Calculated properties

mixed-valence perovskite AuCsI₃
functional: PBE+D3
computed energy band gap: 0.4 eV
measured: band gap 1.06 eV (powder, optical absorption edge)

half-Heusler ZrCoSb in F-43m
functional: HSE06 hybrid DFT
computed energy band gap: 1.6 eV

CuFeBr2I2 in P1
functional: GW (G₀W₀@r2SCAN)
computed energy band gap: 1.9 eV

γ-P₃N₅ in Imm2, no. 44
functional: r2SCAN meta-GGA
computed energy band gap: 3.2 eV
measured: P3N5 (amorphous): optical gap 5.1 eV (film, approximate value)

GaV₂C MAX phase, -1% biaxial strain parallel to (0001)
functional: r2SCAN+D3(BJ)-ATM+SOC
computed energy band gap: 0.0 eV

tetragonal Au₄Zr in I4/m, no. 87, +1% biaxial strain parallel to (001)
functional: MS-B86bl
computed energy band gap: 0.0 eV

triclinic BaN₄ in P1̄, no. 2
functional: HSE06 hybrid DFT
computed energy band gap: 0.0 eV

orthorhombic Sc₂RbCl₇ in Cmmm, no. 65
functional: r2SCAN+D3(BJ)-ATM
computed energy band gap: 2.9 eV

triclinic Al₂Ge₄O₁₁ in P1̄, no. 2
functional: r2SCAN+D4
computed energy band gap: 3.0 eV

rhombohedral SnLa₂Br₂ in R3̄m, no. 166, -1% biaxial strain parallel to (0001)
functional: HSE06+D3
computed energy band gap: 0.5 eV

tetragonal Au₄Cu₂Ni in I4/mmm, no. 139
functional: HSE06 hybrid DFT
computed energy band gap: 0.0 eV

trigonal SnB₂O₃Cl₂ in P31m, no. 157
functional: HSE06 hybrid DFT
computed energy band gap: 3.6 eV

monoclinic SnCl₂·2H₂O in P2₁/c, no. 14
functional: r2SCAN+rVV10
computed energy band gap: 4.2 eV

B2NP in Pmc21, -2.4% biaxial strain in the (100) plane
functional: r2SCAN meta-GGA
computed energy band gap: 0.9 eV

Cu2NiAlS4 in C2
functional: HSE06 hybrid DFT
computed energy band gap: 0.2 eV

rhombohedral ZnK₂Cs₂As₂ in R3̄m, no. 166
functional: HSE06 hybrid DFT
computed energy band gap: 1.3 eV

cubic HfPtBa₂O₆ in Fm3̄m, no. 225
functional: HSE06 hybrid DFT
computed energy band gap: 3.5 eV

Gd2(C2O4)(HPO3)2·4H2O in P-1
functional: HSE06 hybrid DFT
computed energy band gap: 5.6 eV

tetragonal Pt₂TiMg in P4/mmm, no. 123
functional: HISS
computed energy band gap: 0.0 eV

NZP-type RbTi₂P₃O₁₂
functional: HSE06 hybrid DFT
computed energy band gap: 4.5 eV

marcasite-type FeP₂
functional: HSE06 hybrid DFT
computed energy band gap: 1.6 eV
measured: band gap 0.37 eV

MoTe₁.₅Se₀.₅ in P6₃/mmc, no. 194, configurationally random alloy
functional: HSE06 hybrid DFT
computed energy band gap: 1.3 eV

rhombohedral Zn₆MgS₇ in R3m, no. 160
functional: HSE06 hybrid DFT
computed energy band gap: 3.4 eV

monoclinic Cd₂MgPbF₈ in P2/m, no. 10
functional: HSE06 hybrid DFT
computed energy band gap: 4.9 eV

Mg3Te2Se in Immm
functional: HSE06 hybrid DFT
computed energy band gap: 1.1 eV

orthorhombic MnNb₃₆Si₂₃ in Pmm2, no. 25
functional: r2SCAN meta-GGA
computed energy band gap: 0.0 eV

tetragonal ordered Mg₀.₇₅Zn₀.₂₅O in I4/mmm, no. 139
functional: HSE06 hybrid DFT
computed energy band gap: 4.4 eV

BaGaBi in P3m1
functional: DFT (PBEsol)
computed energy band gap: 0.3 eV

monoclinic Si₃N₄ in C2/m, no. 12
functional: HSE06 hybrid DFT
computed energy band gap: 5.0 eV
measured: Si3N4 (amorphous): band gap 5.0 eV (stoichiometric)

monoclinic TaAl₂C₂ in C2/c, no. 15
functional: TASK
computed energy band gap: 0.0 eV

hexagonal PtTiSi in P6̄2m, no. 189
functional: HSE06 hybrid DFT
computed energy band gap: 0.0 eV

tetragonal BeS in P4₂/mnm, no. 136, +0.5% uniaxial deformation along [001]
functional: DD-r2SCANH
computed energy band gap: 4.9 eV
measured: unstrained BeS (F-43m): band gap 5.5 eV